DFT (r2SCAN) gives TiNb14Al intermetallic (P4/mmm, tetragonal) a volume-normalized absorption cross section of a small nanosphere in water (400–700 nm) of 14 μm²/μm³ and a volume-normalized absorption cross section of a small nanosphere in water (700–1350 nm) of 3.2 μm²/μm³. DFT (r2SCAN) gives the magnesium zinc oxide Mg2Zn3O5 (Cm, monoclinic) a lattice parameter a of 5.561 angstrom, a lattice parameter b of 16.16 angstrom and a unit cell dimension c of 3.237 angstrom. DFT (r2SCAN) predicts that CGeMn2Re (P4/mmm, tetragonal) has a ΔEf of 0.09 eV/atom. DFT (r2SCAN) predicts that Ca2NbPt3Si4 (P-4m2) has a G of 44.1 GPa, a modulus of elasticity of 119 GPa, a ν of 0.35, a calculated density of 8.05 g/cm^3, a bulk modulus of 132 GPa and a universal elastic anisotropy (AU) of 0.12. DFT (r2SCAN) predicts that CaLaNiIr intermetallic (Amm2, orthorhombic) (remark: metallic, and in good metals electrons carry most of the heat) has a bulk modulus divided by modulus of rigidity of 2.13, a longitudinal sound velocity of 3.38 km s⁻¹, a transverse wave speed cT of 1.82 km s⁻¹, a mean sound speed of 2.03 km s⁻¹, a Debye characteristic temperature of 212 K and a minimum lattice thermal conductivity κ_min of 0.48 W/(m K). DFT (r2SCAN) predicts that AlCu2S2Se (Cc, monoclinic) has a bulk modulus B0 of 82 GPa. DFT (r2SCAN) predicts that Zr5Co2Au2 intermetallic (Cmce, orthorhombic) has a volume-normalized absorption cross section of a small nanosphere in water (400–700 nm) of 13 μm²/μm³ and a volume-normalized absorption cross section of a small nanosphere in water (700–1350 nm) of 4.2 μm²/μm³. DFT (r2SCAN) gives the rubidium zinc palladium fluoride Rb2ZnPd3F12 (C2/m, monoclinic) a Zn 3d partial density of states at the Fermi level per eV per Zn atom of 0.008, a Pd 4d partial density of states at the Fermi level per eV per Pd atom of 0.19 and a F 2p partial density of states at the Fermi level per eV per F atom of 0.032. DFT (r2SCAN) predicts that La2NiAuZn intermetallic (P21/m, monoclinic) has an imaginary part of the dielectric constant due to interband transitions at 3 eV of 11 and an imaginary part of the dielectric constant due to interband transitions at 5 eV of 6.8. Measurements on NiWO4 (P2/c) find a Néel temperature of 67 K (wolframite) and a Curie-Weiss temperature of -106 K (along a, by magnetic susceptibility, on a single crystal). r²SCAN+U predicts that wolframite-type nickel tungstate has a Néel temperature TN of 31 K, a mean-field ordering temperature of 43 K, a Curie–Weiss temperature of -17 K, a total magnon bandwidth W_mag of 17 meV, a maximum spin-wave velocity of 5.9 km s⁻¹ and a lowest magnon propagation speed of 1.5 km s⁻¹. DFT (r2SCAN) predicts that P5SeY6 (C2/m, monoclinic) has a C11 of 170 GPa, a C12 of 42.9 GPa, a C13 of 55.7 GPa, a C22 of 172 GPa, a C23 of 56.3 GPa and a C33 of 158 GPa. r²SCAN + SOC predicts that electrons in Ca3Al2Si2 (Immm) (remark: The undoped crystal's own electrons and holes change the coefficient by 10 μV/K or more up to 10²¹ per cm³ at 300 K, up to 10²¹ at 600 K and up to 10²¹ at 900 K, and the second set's often at heavier doping and lower temperature too. Those values, of which some even have their sign reversed, hang on the overlap, and on giving electrons and holes the same relaxation time. r2SCAN can close a real gap. HSE06 gives these bands no gap) has a 600 K Seebeck coefficient when doped to 1e+18 carriers per cubic centimeter of -2 μV K⁻¹, a 600 K Seebeck coefficient when doped to 1e+19 carriers per cubic centimeter of -2 μV K⁻¹ and a 600 K Seebeck coefficient when doped to 1e+21 carriers per cubic centimeter of 0 μV K⁻¹. r²SCAN+U+rVV10 gives the gallium vanadium chloride Ga2VCl8 (C2/c, monoclinic) a net spin moment of 0.00 μB per atom. DFT (r2SCAN) predicts that an iridium atom occupying a rhodium lattice site in calcium yttrium rhodium germanide CaYRh4Ge4 (Cmmm, orthorhombic) (1 out of 12) has a substitutional energy of 0.28 eV. DFT (r2SCAN) gives Rb2Cu2MnS4 (P42/mcm) an atomic volume of 22.5 A^3/atom. DFT (r2SCAN) gives SrLa2Ga6 intermetallic (P6/mmm, hexagonal) a Sr 4d partial density of states at the Fermi level per eV per Sr atom of 0.50, a La 5d partial density of states at the Fermi level per eV per La atom of 0.90, a La 4f partial density of states at the Fermi level per eV per La atom of 0.065, a Ga 4s partial density of states at the Fermi level per eV per Ga atom of 0.014 and a Ga 4p partial density of states at the Fermi level per eV per Ga atom of 0.27. r²SCAN+rVV10 shifted to the HSE06 gap predicts that C12H22N4 (P-1, triclinic) has an energy at which direct absorption first reaches 1 per micrometre of 4.15 eV, a theoretical absorption onset energy minus bandgap of 0.00 eV, an energy at which direct absorption first reaches 10 per micrometre of 4.17 eV, a direct absorption coefficient at 589 nm of 0.00 per μm and a limiting efficiency of a 0.5-micrometre-thick solar cell based on the direct absorption spectrum of 0.0 %. Experimentally, AlAs (F-43m) has a volume of 22.67 Å³/atom (diffraction). DFT (r2SCAN) predicts that zinc-blende AlAs (F-43m) has an atomic volume of 22.9 A^3/atom. HSE06+D3 gives a 2D slab of aluminum thiophosphate (C2/m, monoclinic) (1-layer slab) a cleavage energy Ecl of 0.21 J m-2. r²SCAN+rVV10 predicts that Sr2MgP2 (Cmc21) has an energy above hull (E_hull) of 0.0 meV per atom, a cohesive energy of 3.80 eV/atom and a calculated density of 3.26 g/cm^3. DFT (r2SCAN) predicts that LaCuAl5 intermetallic (P4/mmm, tetragonal) has a dNN(Cu–Al) of 2.56 angstrom, an Al–Al nearest-neighbor distance of 2.69 angstrom and a dNN(La–Al) of 3.08 angstrom. r²SCAN+rVV10 with HSE06 band edges predicts that a cubic ScAl3(100) contact on cubic ZnS(110) (remark: this method failed a lab check: a barrier's change between two metals on one substrate) has an n-type SBH of 1.03 eV and a p-type SBH of 2.37 eV. DFT-PBEsol predicts that HZO (Pc, monoclinic) has a lowest Γ-point phonon frequency excluding acoustic modes (imaginary reported as negative) of 112.9 cm-1. hybrid DFT (HSE06) gives Bi2InO5 (Pnma) a theoretical band gap with SOC of 0.00 eV.